DFT-r2SCAN gives D022 TaPd3 in I4/mmm (+2.4% axial strain in the [100] direction) a V/N of 15 Å^3/atom. In experiments on unstrained TaPd3 (I4/mmm), the volume is 15.01 Å³/atom (diffraction).

DFT-r2SCAN predicts that MgPt3Si in Cm has a V/N of 17 Å^3/atom.

DFT (LDA) predicts that HfVSe4 in P2/m has a V/N of 20 Å^3/atom.

PET-OMat-S (machine-learned potential) gives Cr4AsP in P4/mmm (1 + 1 superlattice) (remark: not the ground state) a V/N of 15 Å^3/atom.

rev-vdW-DF2 predicts that SbGaSeTe2 in R3m (at 2 GPa) has a V/N of 27 Å^3/atom.

DFT-r2SCAN predicts that VPt7 in Fm-3m (at 2 GPa) has a V/N of 15 Å^3/atom.

DFT-r2SCAN gives BaO6 in C2/c a V/N of 15 Å^3/atom.

DFT-r2SCAN predicts that cubic Cu3N has a V/N of 14 Å^3/atom. Measurements on it find a volume of 13.87 Å³/atom (diffraction).

DFT (LDA) predicts that CaMn2O4 marokite has a V/N of 10 Å^3/atom. Experiment gives it a volume of 10.82 Å³/atom (20 K, diffraction).

SevenNet-0 (machine-learned potential) predicts that YZn2Ga2 in P4/nmm has a V/N of 19 Å^3/atom.

DFT-r2SCAN gives InAl3P3As in Pmm2 (under biaxial strain of +0.75% in the (001) plane) a V/N of 22 Å^3/atom.

DFT-r2SCAN gives LiMn2Pd3 in P4/nmm a V/N of 14 Å^3/atom.